black P: theory against experiment

Volume
- measured: 19.03 Å³/atom (293 K, diffraction)
- calculated, optB88-vdW: 19.96 Å³/atom
- calculated, r2SCAN+rVV10: 19.72 Å³/atom
- calculated, HSE06+D3(BJ): 17.51 Å³/atom
- calculated, rVV10: 20.43 Å³/atom
- calculated, optPBE-vdW: 20.7 Å³/atom
- calculated, DFT (LDA): 17.65 Å³/atom
- calculated, SCAN+rVV10: 19.62 Å³/atom
- calculated, r2SCAN+D4: 19.69 Å³/atom
- calculated, vdW-DF2: 22.67 Å³/atom
- calculated, r2SCAN+D3(BJ): 19.43 Å³/atom

Debye temperature
- measured: 306 K (single crystal, calorimetric, relaxation calorimetry)
- measured: 400 K (black)
- calculated, r2SCAN+rVV10: 359 K

Electron mass
- measured: 0.12 m_e (black phosphorus, single crystal, cyclotron mass, field perpendicular to bc plane, 10.4 meV, cyclotron resonance)
- calculated, HSE06 + spin-orbit coupling: 0.22 m_e

Heat capacity at 300 K
- measured: 21.2 J/(mol K) (heat capacity, black, 298 K)
- measured: 21.547 J/(mol K) (heat capacity, black, single crystal, 298.15 K)
- calculated, r2SCAN+rVV10: 20.8 J/(K mol P)

Bulk modulus
- measured: 30.4 GPa (black, 298 K, isothermal)
- measured: 30 GPa (black)
- calculated, r2SCAN+D3(BJ): 35.05 GPa
- calculated, DFT (LDA): 39.3 GPa
- calculated, rVV10: 33.69 GPa
- calculated, vdW-DF2: 27.59 GPa
- calculated, r2SCAN+rVV10: 34.8 GPa

Highest zone-center phonon (calculated without LO-TO splitting)
- measured: 467 cm⁻¹ (orthorhombic A17 black phosphorus, Raman)
- calculated, DFT (LDA): 456.2 cm⁻¹
- calculated, rVV10: 452.1 cm⁻¹
- calculated, r2SCAN+rVV10: 477 cm⁻¹
- calculated, optPBE-vdW: 450.6 cm⁻¹
- calculated, r2SCAN+D3(BJ): 480.5 cm⁻¹
- calculated, HSE06+D3(BJ): 494.3 cm⁻¹

Band gap
- measured: 0.31 eV (black, electrical and photoconductivity measurements)
- measured: 0.3 eV (black phosphorus, bulk)
- calculated, HSE06+D3(BJ): 0.00 eV
- calculated, LDA (VWN): 0.00 eV
- calculated, DFT (LDA): 0.00 eV
- calculated, r2SCAN+D4+SOC: 0.00 eV
- calculated, r2SCAN+D3(BJ): 0.00 eV
- calculated, rVV10: 0.00 eV
- calculated, DFT-PBEsol: 0.00 eV
- calculated, DFT-HSE06: 0.40 eV
- calculated, optB88-vdW: 0.00 eV
- calculated, PBEsol+D3(BJ): 0.00 eV
- calculated, vdW-DF2: 0.43 eV
- calculated, r2SCAN+rVV10: 0.00 eV

Young's modulus
- measured: 46 GPa (black phosphorus, suspended few-layer flakes 4-30 nm thick, in high vacuum, AFM nanoindentation)
- calculated, vdW-DF2: 36.37 GPa
- calculated, rVV10: 46.72 GPa
- calculated, r2SCAN+D3(BJ): 56.75 GPa
- calculated, DFT (LDA): 69.79 GPa
- calculated, r2SCAN+rVV10: 55 GPa

Lattice thermal conductivity at 300 K
- measured: 0.121 W/(cm K), or 12.1 W/(m K) (thermal conductivity, black (orthorhombic), polycrystal, 300 K, recommended value, heat flow approximately in the a-b plane of the crystallites)
- calculated, r2SCAN+rVV10: 46 W/(m K)

Cohesive energy
- measured: 3.43 eV per atom (black phosphorus)
- calculated, r2SCAN+rVV10: 3.55 eV/atom